First-principles data

Q: What does r²SCAN+rVV10 give for ZnSnO (space group R3m)?
A: The mean atomic volume is 17 A^3/atom.

Q: What does DFT-PBEsol give for In2Al (space group I4/mcm)?
A: The mean atomic volume is 23 A^3/atom.

Q: What does rev-vdW-DF2 give for YIG (Y$_{3}$Fe$_{5}$O$_{12}$) (space group Ia-3d)?
A: The mean atomic volume is 12 A^3/atom.
As measured, it has a volume of 11.84 Å³/atom (diffraction).

Task: estimate the DFT (r2SCAN) result for YGa$_{2}$Si (space group P4/mmm).
Answer: mean atomic volume 19 A^3/atom

Q: What does DFT-PBEsol give for HfZr$_{3}$CN$_{3}$ (space group Pmm2)?
A: The mean atomic volume is 12 A^3/atom.

Task: estimate the DFT (r2SCAN) result for AlSnO(BO$_{3}$) (space group Pnma).
Answer: mean atomic volume 11 A^3/atom

Q: What does DFT-PBEsol give for TiSnPt$_{2}$S$_{7}$Te (space group Cm)?
A: The mean atomic volume is 21 A^3/atom.

Task: estimate the DFT-PBEsol result for MgCdZn$_{2}$Te$_{4}$ (space group Amm2).
Answer: mean atomic volume 32 A^3/atom

Task: estimate the DFT (r2SCAN) result for TlCuTiTe$_{3}$ (space group P2$_{1}$/m).
Answer: mean atomic volume 28 A^3/atom

Task: estimate the DFT (r2SCAN) result for thorium silicate (ThSiO$_{4}$) (space group P2$_{1}$/c).
Answer: mean atomic volume 12 A^3/atom
Experiment gives it a volume of 12.38 Å³/atom (diffraction).

Q: What does DFT (r2SCAN) give for BaPdAgSn2 (space group P4/nmm)?
A: The mean atomic volume is 26 A^3/atom.

Q: What does DFT (r2SCAN) give for Rb3TlBe2F8 (space group P-3m1)?
A: The mean atomic volume is 18 A^3/atom.

Q: What does DFT (r2SCAN) give for Nb3Si (space group Cmcm) (no spin)?
A: The mean atomic volume is 17 A^3/atom.
Experiment gives Nb3Si (Pm-3m) a volume of 18.79 Å³/atom (diffraction).

Q: What does r²SCAN+rVV10 give for C$_{14}$H$_{10}$CdO$_{6}$ (space group P2/c)?
A: The mean atomic volume is 10 A^3/atom.

Task: estimate the r²SCAN+rVV10 result for K$_{3}$Pd$_{3}$As$_{2}$ (space group R-3m).
Answer: mean atomic volume 24 A^3/atom

Task: estimate the DFT (r2SCAN) result for SrCu$_{2}$O$_{2}$ (space group I4$_{1}$/amd) (ε_[110] = +2.25%, uniaxial).
Answer: mean atomic volume 15 A^3/atom